DFT results

r²SCAN run on In₅Y₃S₁₂ [No. 11] finished: E_hull = 11 meV per atom, cohesive energy = 4.36 eV atom⁻¹, density = 4.51 g/cc
r2SCAN+D3(BJ) run on GaHgBr₄ [No. 2] finished: lowest zone-centre optic mode frequency (negative when imaginary) = 23.78 cm-1
HSE06 run on BiIn₈As₇ [No. 216] finished: theoretical energy band gap = 0.00 eV
r²SCAN run on ZnSiAs2 [R3m], +2% biaxial strain in the (11-20) plane, other dimensions held (remark: without LO-TO splitting) finished: maximum zone-center phonon frequency (no LO-TO splitting) = 423 cm-1
r²SCAN run on D019 InTi₃ finished: ω_p (E ∥ a) = 1.9 eV, ω_p (E ∥ c) = 2.8 eV
r2SCAN+rVV10 with HSE06 band edges run on Nb₂PS₁₀ [No. 18], Se(S) center, site 4c at 0.17 0.11 0.6 finished: number of unpaired spins in charge state 0 = 0.00, number of unpaired spins in charge state -1 = 1, number of unpaired spins in charge state -2 = 0.00
rVV10 run on Co₃Te₄ [No. 166], neutral V(Co) center (next to 6 Te), 28-atom cell finished: average displacement of first-nearest-neighbor atoms away from the defect site = 0.045 Å, maximum host-atom displacement Δr_max = 0.061 Å
r2SCAN+rVV10 run on Na2UO4 [P2/m] finished: atomic volume = 15.7 Å^3/atom; vs lab value: Na2UO4 (Pccn): volume 14.49 Å³/atom (diffraction)
r2SCAN+rVV10 with HSE06 band edges run on LiNb6Cl19 [Pmma], Cl vacancy, site 2f at 0.25 0.5 0.58, in the growth that favours it most (remark: further charges may be stable) finished: E_form at the VBM (q = +1) = 1.12 eV, E_form at the VBM (q = 0) = 2.07 eV
PBEsol run on RhPt₂Zr₂Y [No. 107] (remark: doubtful: the cell and its end members may not have kept one structure) finished: enthalpy of mixing ΔH_mix from the P4/mmm end members YZr₂Rh₃ and YZr₂Pt₃ = 0.084 meV per atom
HSE06 run on CuIn [P63/mmc] (remark: doubtful) finished: density of states N(E) averaged over approximately E_F ± 0.4 eV = 0.338 states/eV per atom
SevenNet-0 (machine-learned potential) run on Sn₄NiCu [No. 123] finished: atomic volume = 22.0 Å^3/atom